FeSi (R-3m)
functional: DFT (PBEsol)
density of states within about 0.4 eV of the Fermi level: 0.509 states/eV per atom
shear modulus (Hill average): 124.5 GPa
Young's modulus (Hill average): 322.0 GPa
elastic constant C11: 416.9 GPa
elastic constant C12: 169.6 GPa
elastic constant C13: 189.6 GPa
experiment: FeSi (P213): shear modulus = 116.5 GPa (ultrasonic interferometry with synchrotron X-rays), Young's modulus = 310 GPa

CaMg4Si3 (P4/mmm)
functional: DFT (r2SCAN)
elastic constant (C11): 121 GPa
elastic constant (C12): 19.3 GPa
elastic constant (C13): 30.6 GPa
elastic constant (C33): 129 GPa
elastic constant (C44): 37.7 GPa
elastic constant (C66): 32.8 GPa

Cu5Sn4 (I4/mmm)
functional: DFT (LDA)
density of states within about 0.2 eV of the Fermi level: 0.375 states/eV per atom

Ba2Pd4InAs3 (P-4m2)
functional: DFT (r2SCAN)
plasma frequency: 3.76 eV
rms Fermi velocity: 4.39 ×10⁵ m/s
resistivity times mean free path: 16.4 ×10⁻¹⁶ Ω m²
lowest plasma frequency: 2.28 eV
highest plasma frequency: 4.32 eV
resistivity times mean free path along best axis: 12.7 ×10⁻¹⁶ Ω m²

Fe2TiV3(PO4)6 (P1)
functional: r²SCAN+U shifted to the HSE06 gap
refractive index at 589 nm (at 23° from c): 1.30
refractive index at 589 nm (at 46° from a): 1.64
refractive index at 589 nm (at 48° from b): 1.76

CsZnBi (Cmcm)
functional: hybrid DFT (HSE06)
calculated least direct gap: 1.31 eV
calculated band gap with spin-orbit coupling: 1.12 eV

KZn2TlSb2 (P-3m1)
functional: r²SCAN+rVV10
mean Bader basin volume (K): 22.9 Å³
mean Bader basin volume (Zn): 20.8 Å³
mean Bader basin volume (Tl): 32.0 Å³
mean Bader basin volume (Sb): 40.7 Å³

PbS (Pm-3m)
functional: DFT (r2SCAN)
net magnetic moment: 0.00 μB/atom